According to r2SCAN+rVV10 with HSE06 band edges, perovskite YScO3 (110) with a HfO2 (010) [Pbca] overlayer has a valence band lineup (HfO2 measured from YScO3) of -0.72 eV and a conduction band lineup (HfO2 measured from YScO3) of -1.02 eV.
In experiments on NiBr2 (R-3m), the density is 5.098 g/cm³ (trigonal) and the bulk modulus is 26.8 GPa. According to r2SCAN+U+rVV10, nickelous bromide (NiBr2) [R-3m] has a modulus of elasticity in shear of 16.3 GPa, a modulus of elasticity of 41.0 GPa, a lateral contraction ratio ν of 0.26, a ρ_calc of 5.11 g cm⁻³, a bulk modulus of 23.2 GPa and an AU of 3.9.
At the r2SCAN meta-GGA level, Cs2As2OF10 [P2_1/m] shows a formation energy per atom of -2.56 eV atom⁻¹.
According to r2SCAN with HSE06 band edges, a native O interstitial in yttrium molybdate (Y2Mo3O12) [P-42_1m] (in the growth that favours it most) has a charge-state +2 formation energy (EF at the VB maximum) of 0.35 eV, a charge-state +1 formation energy (EF at the VB maximum) of 1.29 eV, a charge-state 0 formation energy (EF at the VB maximum) of 2.38 eV, a charge-state -1 formation energy (EF at the VB maximum) of 5.38 eV and a charge-state -2 formation energy (EF at the VB maximum) of 8.59 eV.
According to HSE06 + spin-orbit coupling, holes in Sr3(BO3)As [P63/mmc] has a thermopower S with 1e+18 carriers/cm³ at 300 K of 689 uV/K, a thermopower S with 1e+19 carriers/cm³ at 300 K of 491 uV/K, a thermopower S with 1e+20 carriers/cm³ at 300 K of 292 uV/K and a thermopower S with 1e+21 carriers/cm³ at 300 K of 92 uV/K.
According to r2SCAN meta-GGA, Ca2GdBiO6 [R3] has a zz component of the Gd electric-field-gradient tensor in its principal axis system of 6.22 ×10²¹ V/m², an EFG asymmetry parameter η at the Gd site of 0.00, an unsigned quadrupole coupling constant (QCC) of Gd of 191 MHz, a highest zero-field quadrupole resonance frequency of the Gd nuclei of 95.6 MHz, a zz component of the Bi electric-field-gradient tensor in its principal axis system of 2.31 ×10²¹ V/m² and an EFG asymmetry parameter η at the Bi site of 0.00.
According to r2SCAN+rVV10 with HSE06 band edges, a Te-on-Bi substitution in Ba2MgBi2 [Cmc2_1] (site 4a at 0 0.44 0.79) (remark: further charges may be stable) has a transition level ε(+1/0) measured from the VBM of 0.94 eV and a transition level ε(+1/0) measured down from the CBM of 0.01 eV.
Experimentally, BaF2 (Fm-3m) has a volume of 19.86 Å³/atom (diffraction). At the optB88-vdW level, frankdicksonite (barium difluoride) (started as C2/m) shows a cell volume per atom of 19.9 Å3/atom.